Task: estimate the DFT-PBEsol result for GaAl2B2P5 in R3m, no. 160.
Answer: volume 16.7 Å³/atom

Q: What does DFT-PBEsol give for Ni2ZrTi in Pm (1 + 1 superlattice)?
A: The volume is 14.8 Å³/atom.

Task: estimate the DFT-r2SCAN result for CaLa2Ni2 in P4/mbm, no. 127.
Answer: volume 25.0 Å³/atom

Task: estimate the DFT-r2SCAN result for Pt4CuZn3 in I4/mmm, no. 139 (-1.5% biaxial strain in the (110) plane).
Answer: volume 13.8 Å³/atom

Task: estimate the DFT-r2SCAN result for Hf2TcIn in P4/mmm.
Answer: volume 19.4 Å³/atom

Task: estimate the DFT-PBEsol result for Ga2Al2N3P in P3m1, no. 156 (at 5 GPa).
Answer: volume 12.4 Å³/atom

Task: estimate the DFT-PBEsol result for ZrTi4Mn in P-1.
Answer: volume 16.3 Å³/atom

Task: estimate the DFT-r2SCAN result for NbPt3 in Pmmn.
Answer: volume 15.6 Å³/atom
In the lab, NbPt3 (P21/m) shows a volume of 15.35 Å³/atom (diffraction).

Q: What does DFT-r2SCAN give for thiospinel CoRh2S4 in Fd-3m?
A: The volume is 16.9 Å³/atom.

Q: What does MACE-MPA-0 (machine-learned potential) give for MgZnO2 in Cm?
A: The volume is 12.3 Å³/atom.

Task: estimate the DFT-r2SCAN result for Ti2GeC MAX phase in P6_3/mmc, no. 194.
Answer: volume 13.3 Å³/atom

Task: estimate the r2SCAN+U result for Cu3CrO6 in R3, no. 146.
Answer: volume 9.7 Å³/atom